First-principles data

1. CoNi3Be4 (R3): r²SCAN+DMFT at 600 K with a fixed double counting, paramagnetic DMFT bandgap Eg in the PM phase 0.0 eV, mass enhancement m*/m from DFT+DMFT 1.28, Sommerfeld coefficient γ per formula unit from DMFT 9.9 mJ/(mol K²), largest equal-time local moment along one axis in DMFT 1.27 μB, maximum persistent local magnetic moment along one axis in the paramagnetic state (DMFT) 0.16 μB
2. Mn₉FeZnAl₄B₁₀ (Amm2), double counting: fixed, bands: r2scan, kelvin: 600: r²SCAN+DMFT at 600 K with a fixed double counting, paramagnetic DMFT bandgap Eg in the PM phase 0.0 eV, maximum persistent local magnetic moment along one axis in the paramagnetic state (DMFT) 0.78 μB, largest equal-time local moment along one axis in DMFT 1.92 μB
3. Ti₂Mn₂GaC₃ (P6₃/mmc), double counting: fixed, bands: pbesol, kelvin: 600: PBEsol+DMFT at 600 K with a fixed double counting, paramagnetic DMFT bandgap Eg in the PM phase 0.0 eV, mass enhancement m*/m from DFT+DMFT 3.11, Sommerfeld coefficient γ per formula unit from DMFT 65.5 mJ/(mol K²), maximum persistent local magnetic moment along one axis in the paramagnetic state (DMFT) 1.44 μB, largest equal-time local moment along one axis in DMFT 2.33 μB
4. Fe₅B₂ (Cmmm), u: 5.6, double counting: fixed, bands: pbesol, kelvin: 600: PBEsol+DMFT at 600 K with U = 5.6 eV and a fixed double counting, paramagnetic DMFT bandgap Eg in the PM phase 0.0 eV, maximum persistent local magnetic moment along one axis in the paramagnetic state (DMFT) 1.94 μB, largest equal-time local moment along one axis in DMFT 2.43 μB
5. orthorhombic cobalt ditelluride, double counting: fixed, bands: r2scan, kelvin: 600: r²SCAN+DMFT at 600 K with a fixed double counting, paramagnetic DMFT bandgap Eg in the PM phase 0.0 eV, maximum persistent local magnetic moment along one axis in the paramagnetic state (DMFT) 0.56 μB, largest equal-time local moment along one axis in DMFT 1.43 μB; vs lab value: CoTe2 (Pnnm): band gap 0 eV (a metal, no gap)
6. MnRhSi (Pnma): PBEsol+DMFT at 600 K with a fixed double counting, paramagnetic DMFT bandgap Eg in the PM phase 0.0 eV, largest equal-time local moment along one axis in DMFT 3.62 μB, maximum persistent local magnetic moment along one axis in the paramagnetic state (DMFT) 3.45 μB
7. Ta3CoAl2C (Fd-3m): PBEsol+DMFT at 600 K with a fixed double counting, paramagnetic DMFT bandgap Eg in the PM phase 0.0 eV, mass enhancement m*/m from DFT+DMFT 1.16, Sommerfeld coefficient γ per formula unit from DMFT 8.0 mJ/(mol K²), largest equal-time local moment along one axis in DMFT 1.42 μB, maximum persistent local magnetic moment along one axis in the paramagnetic state (DMFT) 0.15 μB
8. Pd8Pb (I4/mmm), double counting: fixed, bands: r2scan, kelvin: 600: r²SCAN+DMFT at 600 K with a fixed double counting, paramagnetic DMFT bandgap Eg in the PM phase 0.0 eV, mass enhancement m*/m from DFT+DMFT 1.10, maximum persistent local magnetic moment along one axis in the paramagnetic state (DMFT) 0.10 μB, largest equal-time local moment along one axis in DMFT 0.64 μB